When Hg<sub>3</sub>STe<sub>2</sub> (space group P3m1) is calculated with HSE06, the calculated energy gap is 0.00 eV.
When YbPdSb (space group F-43m) is calculated with HISS, the calculated energy gap is 0.00 eV.
We ran r2SCAN on L11 PtAg and found that its calculated energy gap is 0.00 eV.
We ran r2SCAN+D4 on Li2YBiTe (space group P-3m1) and found that its calculated energy gap is 1.02 eV.
When BaAl<sub>2</sub>GeO<sub>6</sub> (space group R-3) is calculated with HSE06, the calculated energy gap is 5.64 eV.
We ran HSE03 on γ-MoC (space group P-6m2) (+2% biaxial strain in the (0001) plane) and found that its calculated energy gap is 0.00 eV. Measurements on unstrained MoC (phase not stated) find a band gap of 0 eV (a metal, no gap).
When KNa<sub>2</sub>BiBr<sub>6</sub> (space group R3) is calculated with DD-PBE0, the calculated energy gap is 5.59 eV.
When C<sub>4</sub>O<sub>2</sub>Se<sub>4</sub> (space group P2<sub>1</sub>/c) (+1.5% biaxial strain in the (010) plane, other dimensions held) is calculated with HSE06+D3, the calculated energy gap is 3.54 eV.
When NaLaCr<sub>2</sub>O<sub>8</sub> (space group I-4m2) is calculated with HSE06, the calculated energy gap is 3.70 eV.
When Pb<sub>2</sub>SnSeTe<sub>2</sub> (space group Immm) is calculated with r2SCAN, the calculated energy gap is 0.39 eV.
We ran HSE06 on BaCaGa<sub>4</sub>O<sub>8</sub> (space group P-31m) and found that its calculated energy gap is 4.57 eV.
When GaAl<sub>3</sub>O<sub>6</sub> (space group Imma) is calculated with HSE06, the calculated energy gap is 5.62 eV. In experiments on GaAl3O6 (alloy, R-3c), the band gap is 7.88 eV (film, XPS energy-loss onset).